Simulation summary

Formula & Space group & Method & Volume [Å³/atom] & lab value \\
\hline
Ca$_{3}$PtCu & P2$_{1}$/m, monoclinic & DFT-PBEsol & 24.4 & - \\
CaIrSn & P4/nmm & DFT-r2SCAN & 23.1 & - \\
Sc$_{3}$PdGaAl$_{2}$Ge$_{2}$ & Amm2, orthorhombic & DFT-r2SCAN & 17.4 & - \\
IrAl & P213 & SCAN & 13.6 & - \\
Zr$_{2}$Ir$_{3}$Ni$_{3}$ & Pmmm, orthorhombic & DFT-r2SCAN & 14.3 & - \\
Au$_{5}$Zn$_{5}$Al$_{2}$ & R$\bar{3}$m, rhombohedral & DFT-r2SCAN & 16.5 & - \\
Gd$_{2}$H$_{4}$S & R$\bar{3}$m, rhombohedral & DFT-r2SCAN & 12.3 & - \\
Na2W2O7 & Cmce & r²SCANh & 14.3 & volume = 14.36 Å³/atom (diffraction) \\